Computed values

HSE run on monoclinic PbTe5O11 [C2/c, monoclinic] finished: theoretical band-gap energy = 4.36 eV
HSE run on BaHfTe3 [Pnma] finished: theoretical band-gap energy = 0.35 eV
HSE run on monoclinic Bi2Sb3As3O12 [Pc, monoclinic] finished: theoretical band-gap energy = 4.08 eV
HSE run on orthorhombic Cd3STe2 [Imm2, orthorhombic], -1% biaxial strain in the (001) plane finished: theoretical band-gap energy = 1.12 eV
rev-vdW-DF2 run on rhombohedral Sr2RuGa [R3m, rhombohedral], +1.5% biaxial strain in the (0001) plane finished: theoretical band-gap energy = 0.00 eV
r2SCAN+rVV10 run on monoclinic La2ThPuSe4 [P2/m, monoclinic] finished: theoretical band-gap energy = 0.00 eV
rev-vdW-DF2 run on CuGaP2Se6 [P-31c] finished: theoretical band-gap energy = 0.00 eV
HSE run on CrVO4-type indium phosphate finished: theoretical band-gap energy = 4.46 eV; vs experimental value: band gap 4.5 eV (orthorhombic)
GGA-PBEsol run on rhombohedral CdZn3Se3Te [R3m, rhombohedral] finished: theoretical band-gap energy = 0.48 eV
HSE run on trigonal GaAl2N3 [P3m1, trigonal], at 1.5 GPa finished: theoretical band-gap energy = 4.28 eV; vs experimental value: GaAl2N3 (alloy, P63mc): band gap 4.87 eV (film, optical transmittance and reflectance)
TASK run on Hf3TaN4 [Pmm2], +0.75% uniaxial strain along [100] finished: theoretical band-gap energy = 0.00 eV
SCAN run on tetragonal LaYMgAl [P4mm, tetragonal], on the lattice of LaYAgAl finished: theoretical band-gap energy = 0.00 eV
HSE run on tetragonal Al2CS [I-42d, tetragonal] finished: theoretical band-gap energy = 2.53 eV
HSE run on hexagonal C3H3Br2Cu2N3 [P6_3mc, hexagonal] finished: theoretical band-gap energy = 1.98 eV
HSE run on Cs2PaOI5 [I4mm] finished: theoretical band-gap energy = 3.36 eV
DD-RSH-CAM run on CsKLi4AsP [Pmm2] finished: theoretical band-gap energy = 1.77 eV
HSE run on SrEuH2Cl2 [P4mm] finished: theoretical band-gap energy = 2.66 eV
HSE run on rhombohedral CsRb2TlCl6 [R-3, rhombohedral] finished: theoretical band-gap energy = 3.93 eV
HSE run on orthorhombic LiAgSe [Cmme, orthorhombic], on the lattice of LiAgS finished: theoretical band-gap energy = 2.29 eV
r²SCAN run on Y3Mg2Au3Sn [Amm2] finished: theoretical band-gap energy = 0.00 eV
HSE run on tetragonal Cu2InGaTe4 [I-4, tetragonal] finished: theoretical band-gap energy = 1.56 eV; vs experimental value: Cu2InGaTe4 (alloy, I-42d): band gap 1.27 eV (film, optical absorption)
r2SCAN+rVV10 run on tetragonal Tl2OsBr6 [I4/mmm, tetragonal] finished: theoretical band-gap energy = 0.24 eV
HSE run on rhombohedral ordered InAs0.75Sb0.25 [R3m, rhombohedral], -1.5% biaxial strain in the (0001) plane finished: theoretical band-gap energy = 0.00 eV
HSE06+D3(BJ) run on rhombohedral zirconium disulfide [R-3m, rhombohedral] finished: theoretical band-gap energy = 1.24 eV; vs experimental value: ZrS2 (phase not stated): band gap 1.68 eV (indirect)